* As₃Ga₃In₂P₂ (Cm, monoclinic), ε_biax = +1.5% in the (010) plane, all other strains zero: GGA-PBE computed minimum direct band gap 0.314 eV
* ZrSnO3 (R3m): r²SCAN ρ 5.83 g/cm3, ΔE vs. competing phases 149 meV per atom, energy of cohesion 6.15 eV atom⁻¹
* Al₂GaN₄Y (P-42m, tetragonal): GGA-PBEsol static k value 11.2
* PbCrO3 (Imma): r2SCAN+rVV10 cell volume per atom 11.3 Å3/atom
* La2SbO2 (Ibam): GGA-PBE formation enthalpy -2.70 eV atom⁻¹
* Cu₂NiO₃ (P-1, triclinic): r²SCAN total magnetic moment per atom 0.00 μB/atom
* F₂OTc (Cmc2₁, orthorhombic): r2SCAN+rVV10 formation enthalpy -2.08 eV atom⁻¹
* WH2 (Fm-3m): linear response in r2SCAN electron-phonon coupling parameter λ_el-ph 1.29
* GaO₃V (R3c, rhombohedral): GGA-PBE cell volume per atom 10.2 Å3/atom
* He2NiO2 (R-3m): r2SCAN+rVV10 formation enthalpy -0.54 eV atom⁻¹
* BeGeSc₂Si (Cmmm, orthorhombic): r²SCAN ρ 3.98 g/cm3, energy of cohesion 4.69 eV atom⁻¹, D(E_F) 0.28 per eV per atom
* BaO₄Rh₂ (C2/m, monoclinic), spin-paired calculation: r²SCAN computed VBM–CBM gap 1.63 eV
* Mn₄Nd₆O₇P₄ (P-4m2, tetragonal): r²SCAN (remark: 4f moments left out) largest atomic magnetic moment 3.66 μB, net magnetization 0.00 T, FM stabilisation energy against the most favourable competing order -515 meV per magnetic atom
* TaMoN2 (Pmmn): r²SCAN ρ 12.12 g/cm3, energy of cohesion 6.70 eV atom⁻¹, D(E_F) 0.18 per eV per atom
* IrLiTe₂ (P-3m1, trigonal): r²SCAN formation enthalpy -0.60 eV atom⁻¹
* CuLi₈N₃ (P6/mmm, hexagonal): r2SCAN+rVV10 largest principal effective mass of holes 3.08 mₑ, vertical energy spacing from the valence band edge to the next band below 0.00 eV, minimum energy separation to the next conduction band for states near the CBM 1.28 eV, minimum VB1–VB2 splitting over states near the VBM 0.00 eV, heavier-carrier mean m* 1.17 mₑ, electron vs. hole anisotropy contrast 3.9
* K2S2 (Immm): r2SCAN+rVV10 total magnetic moment per atom 0.00 μB/atom
* CMgNi₃ (Pm-3m, cubic): LDA cell volume per atom 10.4 Å3/atom
* Hf₂STl (P-6m2, hexagonal): linear response in PBEsol electron-phonon coupling parameter λ_el-ph 0.36
* P₃Re(001) slab (Pnma, orthorhombic), 12.9 Å slab: GGA-PBE average nearest-neighbour interatomic distance 2.271 Å, film thickness measured between the outermost atomic centers 12.10 Å, shortest nearest-neighbor distance 2.171 Å
* Cd5Zr2Se4Cl10 (P2): r2SCAN+rVV10 valence-band DOS effective mass 1.16 mₑ, vertical energy spacing from the valence band edge to the next band below 0.08 eV, minimum VB1–VB2 splitting over states near the VBM 0.02 eV, magnitude of the exchange splitting of the valence band edge 0.00 eV
* F₆LuRb₃ (P2₁/c, monoclinic): r²SCAN computed VBM–CBM gap 5.96 eV
* CdFeS₂ (P-4m2, tetragonal): r²SCAN computed VBM–CBM gap 0.53 eV
* beta-F₆Na₂Th: r2SCAN+rVV10 minimum optical vibrational frequency 52 cm-1, maximum zone-center phonon frequency with LO-TO splitting 479 cm-1, total hyperbolic bandwidth 194 cm-1
* C₃Nb₂Ti (Immm, orthorhombic): GGA-PBEsol cell volume per atom 10.7 Å3/atom
* BiFHgOSe (P4/nmm, tetragonal): HSE computed VBM–CBM gap 2.12 eV
* NiAs-type PtSn (P6₃/mmc, hexagonal): r²SCAN room-temperature resistivity 7.6 μΩ cm
* Ba₃OSi (R-3c, rhombohedral): HSE computed VBM–CBM gap 0.45 eV; vs lab value: Ba3OSi (orthorhombic inverse perovskite, Pnma): band gap = 0.62 eV (ceramic, 300 K, diffuse reflectance)
* Ta2NbN3 (P-6m2): r²SCAN unit cell dimension a 2.942 Å, unit cell dimension c 8.648 Å, ρ 12.73 g/cm3, average nearest-neighbour interatomic distance 2.223 Å
* Bi₂LaNiO₉Re (P2₁, monoclinic): r2SCAN+U (remark: the magnetic order is undecided) total magnetic moment per atom 0.14 μB/atom
* Cs2Ga18Se19 (P-6): r2SCAN+rVV10 total magnetic moment per atom 0.00 μB/atom
* GeHfNi (F-43m, cubic): rSCAN cell volume per atom 16.4 Å3/atom